Task: estimate the r2SCAN result for ZrMoN (P3m1).
Answer: DOS within ~0.2 eV of E_F 0.318 states/eV per atom, average band velocity magnitude at E_F 5.725 10⁵ m/s, arithmetic mean of the Voigt and Reuss shear moduli 113.2 GPa, Young's modulus (Voigt–Reuss–Hill average) 290.1 GPa, single-crystal elastic constant C11 407.6 GPa and single-crystal elastic constant C12 102.0 GPa

Task: estimate the PBE result for WC-type NbN (P-6m2).
Answer: DOS within ~0.2 eV of E_F 0.113 states/eV per atom, arithmetic mean of the Voigt and Reuss shear moduli 213.0 GPa, Young's modulus (Voigt–Reuss–Hill average) 521.0 GPa, single-crystal elastic constant C11 565.2 GPa, single-crystal elastic constant C12 204.9 GPa and single-crystal elastic constant C13 132.1 GPa
When NbN (hexagonal epsilon, P63/mmc) is measured, the shear modulus is 201 GPa (ceramic, 300 K, ultrasonic measurements). When NbN (ε, hexagonal, P63/mmc) is measured, the Young's modulus is 480 GPa.

Task: estimate the PBEsol result for LiCu2Zn (Fm-3m).
Answer: DOS within ~0.2 eV of E_F 0.288 states/eV per atom, average band velocity magnitude at E_F 10.99 10⁵ m/s, arithmetic mean of the Voigt and Reuss shear moduli 28.46 GPa, Young's modulus (Voigt–Reuss–Hill average) 77.74 GPa, single-crystal elastic constant C11 102.0 GPa and single-crystal elastic constant C12 93.94 GPa

Task: estimate the PW91 result for Ti2CSn MAX phase (uniaxially strained by +1% along [0001]).
Answer: DOS within ~0.2 eV of E_F 0.470 states/eV per atom

Q: What does PBE give for HfWCN (P3m1) (in the unit cell of NbWCN)?
A: The DOS within ~0.2 eV of E_F is 0.354 states/eV per atom and the average band velocity magnitude at E_F is 3.701 10⁵ m/s.

Q: What does PBEsol give for TiNbN2 (P-6m2) (on the lattice of TiMoN2)?
A: The DOS within ~0.2 eV of E_F is 0.581 states/eV per atom and the average band velocity magnitude at E_F is 2.597 10⁵ m/s.

Q: What does r2SCAN give for marcasite-type CuSe2?
A: The DOS within ~0.2 eV of E_F is 0.462 states/eV per atom.

Task: estimate the PBEsol result for Ti2PtAl (P4/mmm).
Answer: DOS within ~0.2 eV of E_F 1.147 states/eV per atom and average band velocity magnitude at E_F 3.110 10⁵ m/s

Q: What does PBE give for rock-salt NbC (Fm-3m)?
A: The DOS within ~0.2 eV of E_F is 0.363 states/eV per atom, the average band velocity magnitude at E_F is 8.084 10⁵ m/s, the direction-averaged ω_p is 7.500 eV and the direction-averaged ρλ is 7.145 10⁻¹⁶ Ω m².

Task: estimate the r2SCAN result for Heusler LiPd2Ge (uniaxially strained by -3% along [001]).
Answer: DOS within ~0.2 eV of E_F 0.432 states/eV per atom, average band velocity magnitude at E_F 7.286 10⁵ m/s, direction-averaged ω_p 7.267 eV, ab-plane unscreened plasma frequency 7.604 eV, ħω_p,c 6.541 eV and direction-averaged ρλ 7.840 10⁻¹⁶ Ω m²

Task: estimate the vdW-DF-C09 result for Al3PN2 (P3m1).
Answer: DOS within ~0.2 eV of E_F 0.120 states/eV per atom

Task: estimate the SCAN result for NiBi (P63/mmc) (on the lattice of NiSb).
Answer: DOS within ~0.2 eV of E_F 0.472 states/eV per atom, average band velocity magnitude at E_F 7.362 10⁵ m/s and maximum local spin moment 0.000 μ_B